DFT results

| formula | symmetry | system | functional | result | measured |
|---|---|---|---|---|---|
| tetragonal Ba8P5At | I-4, no. 82 | - | r2SCAN+rVV10 | computed least direct gap 1.39 eV; computed band gap with spin-orbit coupling 1.35 eV; computed least direct gap with spin-orbit coupling 1.35 eV | - |
| rhombohedral AuCrS2 | R-3m, no. 166 | - | HSE06 | computed least direct gap 2.64 eV; computed band gap with spin-orbit coupling 1.73 eV | - |
| tetragonal Al2SiSe | I-42d, no. 122 | - | HSE06 | computed least direct gap 1.97 eV | - |
| orthorhombic NaRuO3 | Pnma, no. 62 | - | HSE06 | computed least direct gap 1.44 eV; density 5.41 g/cm³; energy above competing phases 61 meV/atom | - |
| monoclinic K4P2O6·4H2O | Cc, no. 9 | - | HSE06 | computed least direct gap 6.14 eV; computed band gap with spin-orbit coupling 6.01 eV | - |
| Bi3O2S2F | I4mm | - | HSE06 | computed least direct gap 1.16 eV | - |
| monoclinic ordered Cs1.5Na0.5NpTe3 | C2/m, no. 12 | - | HSE06 | computed least direct gap 1.66 eV | - |
| monoclinic Tl2NpPuS4 | P2/m, no. 10 | - | r2SCAN+rVV10 | computed least direct gap 0.45 eV | - |
| B3 beryllium sulphide | - | single point on the r2SCAN geometry | G0W0 from r2SCAN | computed least direct gap 7.61 eV | - |
| monoclinic Y5TaMo2O16 | P2/c, no. 13 | - | HSE06 | computed least direct gap 2.88 eV | - |
| monoclinic Na5SbO5 | C2/c, no. 15 | - | HSE06 | computed least direct gap 3.41 eV; computed band gap with spin-orbit coupling 3.41 eV; computed least direct gap with spin-orbit coupling 3.41 eV | - |
| orthorhombic BaMgH3F | Cmcm, no. 63 | - | HSE06 | computed least direct gap 3.21 eV; computed band gap with spin-orbit coupling 2.70 eV | - |
| orthorhombic Rb2VCl3F | Immm, no. 71 | - | HSE06 | computed least direct gap 4.04 eV | - |
| monoclinic C14H13N3O3 | Cc, no. 9 | - | r2SCAN+rVV10 | computed least direct gap 1.95 eV | - |
| monoclinic Li2GeO3 (lithium metagermanate) | C2/m, no. 12 | - | HSE06 | computed least direct gap 6.62 eV; computed band gap with spin-orbit coupling 6.42 eV | Li2GeO3 (Cmc21): optical gap = 6.0 eV; Li2GeO3 (phase not stated): optical gap = 6.0 eV (approximate value, photoluminescence) |
| orthorhombic CuSiO3 (copper(II) metasilicate) | Pmma, no. 51 | - | r2SCAN+U | computed least direct gap 2.88 eV | CuSiO3 (dehydrated dioptase, R-3): band gap = 3.52 eV (powder, 300 K, UV-VIS reflectance) |